DFT results

| Crystal | Symmetry | Functional | Result | expt. |
|---|---|---|---|---|
| LiCo(SO4)(OH) | P21/c | r²SCAN+U | shear modulus 33.9 GPa; Young's modulus 85.4 GPa; Poisson ratio 0.26; density 3.31 g/cm³; hydrostatic bulk modulus 54.5 GPa; universal anisotropy index 0.69 | - |
| lanthanum tin oxide (La2SnO2) | I4/mmm | r²SCAN | shear modulus 31.6 GPa; Young's modulus 80.1 GPa; Poisson ratio 0.27; density 5.95 g/cm³; hydrostatic bulk modulus 56.2 GPa; universal anisotropy index 0.53 | - |
| yttrium magnesium gallium germanide (YMgGaGe2) | P3m1 | r²SCAN | shear modulus 45.9 GPa; Young's modulus 113 GPa; Poisson ratio 0.23; density 5.02 g/cm³; hydrostatic bulk modulus 68.6 GPa; universal anisotropy index 0.08 | - |
| intermetallic Hf2Ta2Rh | I4/mmm | r²SCAN | shear modulus 64 GPa; Young's modulus 171 GPa | - |
| Sc2Ir6B | Fm-3m | r²SCAN | shear modulus 143 GPa; Young's modulus 363 GPa | - |
| Ba5O(AsO4)3 | P63/m | r²SCAN | shear modulus 27 GPa; Young's modulus 71 GPa | - |
| intermetallic NdNiSn | Pnma | r²SCAN | shear modulus 35.0 GPa; Young's modulus 92.2 GPa; Poisson ratio 0.32; density 8.21 g/cm³; hydrostatic bulk modulus 84.4 GPa; universal anisotropy index 1.6 | - |
| intermetallic TiCo4Ga5 | P4/mmm | r²SCAN | shear modulus 84.6 GPa; Young's modulus 217 GPa; Poisson ratio 0.28; density 8.45 g/cm³; hydrostatic bulk modulus 164 GPa; universal anisotropy index 0.83 | - |
| intermetallic Y4Cu2AuZn | R-3m | r²SCAN | shear modulus 35.7 GPa; Young's modulus 92.8 GPa; Poisson ratio 0.30; density 7.08 g/cm³; hydrostatic bulk modulus 76.8 GPa; universal anisotropy index 0.04 | - |
| zirconium niobium germanide (Zr3Nb2Ge3) | P63/mcm | r²SCAN | shear modulus 73 GPa; Young's modulus 188 GPa | - |
| CaMg5 | P6/mmm | r²SCAN | shear modulus 24.2 GPa; Young's modulus 58.4 GPa; Poisson ratio 0.21; density 1.68 g/cm³; hydrostatic bulk modulus 33.2 GPa; universal anisotropy index 0.15 | - |
| Pd2P2O7 | C2/c | r²SCAN | shear modulus 30.1 GPa; Young's modulus 77.6 GPa; Poisson ratio 0.29; density 4.61 g/cm³; hydrostatic bulk modulus 51.5 GPa; universal anisotropy index 9.0 | - |
| nickel platinum silicide (Ni3PtSi4) | Pm | r²SCAN | shear modulus 91.9 GPa; Young's modulus 236 GPa; Poisson ratio 0.29; density 7.89 g/cm³; hydrostatic bulk modulus 183 GPa; universal anisotropy index 0.74 | - |
| intermetallic CaPd4Al6 | P-6m2 | r²SCAN | shear modulus 43.9 GPa; Young's modulus 117 GPa; Poisson ratio 0.34; density 5.65 g/cm³; hydrostatic bulk modulus 119 GPa; universal anisotropy index 0.07 | - |
| titanium tantalum tin carbide (Ti2TaSn2C2) | R-3m | r²SCAN | shear modulus 82 GPa; Young's modulus 206 GPa | - |
| hexagonal GaTe | P63/mmc | r²SCAN+rVV10 | shear modulus 17.0 GPa; Young's modulus 41.9 GPa; Poisson ratio 0.23; density 5.38 g/cm³; hydrostatic bulk modulus 22.7 GPa; universal anisotropy index 2.3 | GaTe (C2/m): bulk modulus = 30 GPa (lattice constants under pressure); GaTe (monoclinic, C2/m): density = 5.44 g/cm³ |
| WBe4Cd3Sn8P16 | I-4 | r²SCAN | shear modulus 39 GPa; Young's modulus 100 GPa | - |
| C6H6ClN5 | P21 | r²SCAN+rVV10 | shear modulus 6.0 GPa; Young's modulus 16.3 GPa; Poisson ratio 0.35; density 1.60 g/cm³; hydrostatic bulk modulus 16.7 GPa; universal anisotropy index 6.9 | - |
| intermetallic V6CrCo | Cmmm | r²SCAN | shear modulus 55.8 GPa; Young's modulus 153 GPa; Poisson ratio 0.37; density 6.95 g/cm³; hydrostatic bulk modulus 199 GPa | - |
| CuIn3P2Te2 | P-4m2 | r²SCAN+rVV10 | shear modulus 27 GPa; Young's modulus 70 GPa | - |
| α-Ta2C | P-3m1 | GGA-PBEsol | shear modulus 146 GPa; Young's modulus 371 GPa | - |
| intermetallic Sr2MgAg3Zn4 | P-4m2 | r²SCAN | shear modulus 14.6 GPa; Young's modulus 40.1 GPa; Poisson ratio 0.37; density 5.91 g/cm³; hydrostatic bulk modulus 50.6 GPa; universal anisotropy index 0.60 | - |
| intermetallic Ba2Cd | I4/mmm | r²SCAN+rVV10 | shear modulus 9.1 GPa; Young's modulus 22.8 GPa; Poisson ratio 0.25; density 4.66 g/cm³; hydrostatic bulk modulus 15.2 GPa; universal anisotropy index 0.29 | - |
| La4Rh2Br3 | P-3m1 | r²SCAN+D4 | shear modulus 14 GPa; Young's modulus 36 GPa | - |
| NaSr3CrRu2ReO16 | P-4m2 | r²SCAN | shear modulus 18 GPa; Young's modulus 48 GPa | - |
| intermetallic SrIr2Sn2 | P4/nmm | r²SCAN | shear modulus 35.2 GPa; Young's modulus 95.9 GPa; Poisson ratio 0.36; density 10.6 g/cm³; hydrostatic bulk modulus 116 GPa; universal anisotropy index 0.08 | - |
| intermetallic TiNiPdGa | F-43m | r²SCAN | shear modulus 28.3 GPa; Young's modulus 80.5 GPa; Poisson ratio 0.42; density 8.53 g/cm³; hydrostatic bulk modulus 176 GPa; universal anisotropy index 9.5 | - |
| holmium cobalt boride (HoCo3B2) | P6/mmm | r²SCAN | shear modulus 142 GPa; Young's modulus 348 GPa; Poisson ratio 0.23; density 9.46 g/cm³; hydrostatic bulk modulus 212 GPa; universal anisotropy index 0.09 | - |
| α-Li2MnSnS4 | - | r²SCAN | shear modulus 16.5 GPa; Young's modulus 43.5 GPa; Poisson ratio 0.32; density 2.97 g/cm³; hydrostatic bulk modulus 39.2 GPa; universal anisotropy index 0.13 | density = 2.981 g/cm³ (α, orthorhombic, calculated from X-ray cell) |
| strontium molybdenum oxide (SrMoO4) | P21/c | r²SCAN | shear modulus 24.3 GPa; Young's modulus 63.5 GPa; Poisson ratio 0.31; density 4.41 g/cm³; hydrostatic bulk modulus 54.7 GPa; universal anisotropy index 1.4 | SrMoO4 (I41/a): shear modulus = 36.37 GPa (298 K, Hill average from single-crystal elastic constants, ultrasonic pulse), Young's modulus = 87 GPa, Poisson's ratio = 0.3, density = 4.662 g/cm³ (298 K), bulk modulus = 72.6 GPa (adiabatic, Hill average from single-crystal elastic constants, ultrasonic pulse) |
| Sr2Rh3Sn | R-3m | r²SCAN | shear modulus 42.7 GPa; Young's modulus 112 GPa; Poisson ratio 0.31; density 8.11 g/cm³; hydrostatic bulk modulus 99.3 GPa; universal anisotropy index 0.39 | - |
| KBiO2 | C2/c | r²SCAN | shear modulus 19 GPa; Young's modulus 49 GPa | - |